DFT results

Compound & Symmetry & Case & Functional & Remark & Result & lab value \\
\hline
Nb & Im-3m & - & DFT-r2SCAN & - & average DOS within approximately ±0.2 eV of the Fermi level 1.443 states/eV per atom; average electron speed at the Fermi level 5.862 10⁵ m/s; direction-averaged Drude plasma frequency 9.285 eV; bulk resistivity × MFP, directional mean 3.958 10⁻¹⁶ Ω m² & plasma energy 7.21 eV (from infrared Drude fit, optical), product of resistivity and mean free path 3.72 10⁻¹⁶ Ω m² (the material constant of Mayadas et al.) \\
Mo$_3$AsSe$_3$ & P6$_3$/m, hexagonal & - & DFT-PBE & - & maximum on-site magnetic moment 0.17 Bohr magnetons; magnetization 0.06 T; absolute spin polarisation at the Fermi level 57 %; energy of the lowest non-ferromagnetic order relative to the ferromagnetic state 3 meV per magnetic atom & - \\
2H-SnS2 & P-3m1 & -0.5% biaxial strain in the (0001) plane & r2SCAN0 & - & computed bandgap energy 3.00 eV & unstrained SnS2 (CdI2 type, P-3m1): band gap 2.22 eV (single crystal, 300 K, indirect, allowed transitions, optical absorption) \\
(111) Cd$_2$Mg$_6$Sr surface & P4/mmm, tetragonal & - & DFT-r2SCAN & perhaps lowered by a distortion & E$_{surf}$ 0.71 J/m² & - \\
CdKSb & P6$_3$/mmc, hexagonal & - & DFT-r2SCAN & - & crystal density 4.37 g/cm3; signed distance to the hull of all other phases (positive above) 9 meV/atom; E$_{coh}$ per atom 2.01 eV per atom & - \\
TiCuO$_3$ & P4/nmm, tetragonal & - & r2SCAN+rVV10 & - & V/N 12.0 Å³/atom & - \\
TiFeCsO$_4$ & F$\bar{4}$3m, cubic & - & r2SCAN+U & - & computed bandgap energy 3.31 eV & - \\
SnLa$_2$Ge$_2$ & P4/mbm, tetragonal & - & DFT-r2SCAN & - & E$_{form}$ -0.87 eV per atom & - \\
TlPtY$_2$ & Fm$\bar{3}$m, cubic & - & DFT-r2SCAN & - & E$_{form}$ -0.79 eV per atom & - \\
CuNa$_2$KO$_2$ & I4mm, tetragonal & 8 GPa & DFT-PBEsol & - & min. optical phonon freq. at Γ (imag. as negative) 125.8 cm-1 & - \\
Si$_2$CN$_4$ & Aea2, orthorhombic & - & r2SCAN+D4 & - & E$_{form}$ -0.81 eV per atom & - \\
RhTe$_3$ & C2/m, monoclinic & - & r2SCAN+D4 & - & crystal density 7.51 g/cm3; N(E$_F$) 0.311 per eV per atom & - \\